DFT results

[r²SCAN+rVV10] Eu2GeSe4 [P21]: m_e* along b = 0.70 m_e, m_e* (6° from c*) = 0.92 m_e, electron effective mass along a direction 6° from [100] = 2.2 m_e
[r²SCAN shifted to the HSE06 gap] AgZn2WO6 [C2/m]: computed E_onset − E_g = 0.14 eV, absorption threshold for vertical transitions at α = 10 μm⁻¹ = 2.01 eV, 589 nm absorption coefficient due to k-conserving transitions = 30 per μm, ideal solar cell efficiency for a 0.5 μm thick absorber with direct absorption only = 11.2 %
[DFT (r2SCAN)] FePd3 [I4/mmm, no. 139]: Fe 3d projected DOS at the Fermi level (states/eV per Fe atom) = 0.33, Pd 4d projected DOS at the Fermi level (states/eV per Pd atom) = 0.35
[DFT (r2SCAN)] C4H8N10O8 [P-1, no. 2] (remark: doubtful): conduction-band effective mass = 4.39 m_e
[DFT (r2SCAN)] SrPd2SnSb [P4/nmm, no. 129]: Sr 4d projected DOS at the Fermi level (states/eV per Sr atom) = 0.42, Pd 4d projected DOS at the Fermi level (states/eV per Pd atom) = 0.31, Sn 5s projected DOS at the Fermi level (states/eV per Sn atom) = 0.084, Sn 5p projected DOS at the Fermi level (states/eV per Sn atom) = 0.37, Sb 5s projected DOS at the Fermi level (states/eV per Sb atom) = 0.037, Sb 5p projected DOS at the Fermi level (states/eV per Sb atom) = 0.63
[r²SCAN+rVV10] TlGe2Se4 [Cm, no. 8]: minimum Ge–Se interatomic distance = 2.31 Å, minimum Tl–Se interatomic distance = 3.19 Å
[hybrid DFT (HSE06)] NaRhGeO4 [Imma]: computed E_g (direct) = 3.71 eV, computed fundamental gap including spin–orbit effects = 3.44 eV
[hybrid DFT (HSE06)] KRb5Br6 [Cm, no. 8]: avg. distance from Rb to its 6 NNs = 3.484 Å, avg. distance from K to its 6 NNs = 3.388 Å
[DFT (r2SCAN)] Ti2InB2 [Cmmm, no. 65]: formation energy from the elements = -0.70 eV per atom
[r²SCAN+rVV10] P63/mmc AlTi4N3(0001) on Cmc21 Ge2ON2(100): minimum interfacial distance = 1.95 Å, interface dipole (ID) = -2.55 eV
[r²SCAN+rVV10 and r²SCAN] BaSrAuBi [F-43m]: electron polaron coupling constant α = 0.294, e⁻ polaron binding energy = 3.9 meV, electron polaron mass = 0.16 m_e, ⟨ħω_LO⟩ = 13 meV
[PBEsol+D3] CdI2-type SiS2 [P-3m1, no. 164], +2.25% uniaxial strain along [11-20] (remark: without LO-TO splitting): maximum zone-center phonon frequency (no LO-TO splitting) = 565 1/cm; vs expt.: unstrained SiS2 (bulk chain structure of edge-sharing tetrahedra, Ibam): highest zone-centre phonon 630 cm⁻¹ (Raman)
[DFT (r2SCAN)] Pt5AlGe [P4/mmm, no. 123]: absolute value of eQV_zz/h at the germanium nucleus = 5.77 MHz, highest pure quadrupole resonance frequency of germanium = 0.962 MHz
[r²SCAN with HSE06 band edges] wurtzite-derived Zn3WN4, N monovacancy (V_N), site 2a at 0 0.14 0.62 (remark: further charges may be stable): number of unpaired spins in charge state +2 = 1, number of unpaired spins in charge state +1 = 0.00, number of unpaired spins in charge state 0 = 1, number of unpaired spins in charge state -2 = 1, number of unpaired spins in charge state -3 = 0.00
[r²SCAN+rVV10] MgCPH6Cl3 [P1, no. 1]: volume per atom = 14.5 Å³ per atom
[DSH] ZrS2 [P6_3mc, no. 186], +1% biaxial strain in the (0001) plane: computed minimum vertical band gap = 2.695 eV
[r²SCAN + spin-orbit coupling] beta-SnSe, n-type conduction (remark: The undoped crystal's own electrons and holes change the coefficient by 10 μV/K or more up to 10¹⁹ per cm³ at 600 K and up to 10¹⁹ at 900 K, and the second set's often at heavier doping and lower temperature too. Those values, of which some even have their sign reversed, hang on the gap, and on giving electrons and holes the same relaxation time. r2SCAN usually makes a gap too narrow. HSE06 gives these bands a gap of 0.45 eV): Seebeck coefficient at 600 K and a carrier concentration of 1e+18 cm⁻³ = -105 μV/K, Seebeck coefficient at 600 K and a carrier concentration of 1e+19 cm⁻³ = -266 μV/K, Seebeck coefficient at 600 K and a carrier concentration of 1e+20 cm⁻³ = -113 μV/K
[Boltzmann equation in the hybrid HSE06] SrSn2O5 [Pbam, no. 55]: coherence fraction κ_C/κ_L at 300 K (HSE06, BTE) = 8.47 %, HSE06 Boltzmann-transport lattice thermal conductivity anisotropy (highest/lowest direction) at 300 K = 1.87, smallest eigenvalue of κ_lat (HSE06, phonon BTE, T = 300 K) = 3.57 W m⁻¹ K⁻¹, mean ratio of phonon linewidth to phonon frequency at 300 K from the Boltzmann equation with HSE06 force constants = 1.67 %, κ_l,avg (HSE06, T = 300 K) = 5.38 W m⁻¹ K⁻¹
[DFT (PBEsol)] TiNb2Si2C5 [R3m, no. 160]: wavenumber of the lowest-lying optical phonon at the Brillouin zone centre (negative if imaginary) = 64.20 1/cm
[DFT (r2SCAN)] Sc4Ru7Ge6 [Im-3m, no. 229]: reflectance dip wavelength = 430 nm, reflectance at the local minimum of the reflection spectrum = 49 %
[DFT (r2SCAN)] Cr2Rh6Ir [C2/m, no. 12]: volume per atom = 13.7 Å³ per atom
[DFT (r2SCAN)] cubic double perovskite Sr2ZnWO6: ΔE(VB1–VB2) = 0.00 eV
[r²SCAN+rVV10] Bi3O2S2Cl [I4mm, no. 107]: formation energy from the elements = -1.06 eV per atom
[DFT (r2SCAN)] LiNH2SO3 [Pca21]: electron effective mass for density of states calculations = 0.59 m_e, 300 K effective density of conduction-band states N_C = 1.1e+19 cm⁻³, spacing of the two lowest CBs = 0.37 eV, effective hole mass = 26 m_e, valence-band density-of-states effective mass = 16 m_e, effective density of states for holes at T = 300 K = 1.6e+21 cm⁻³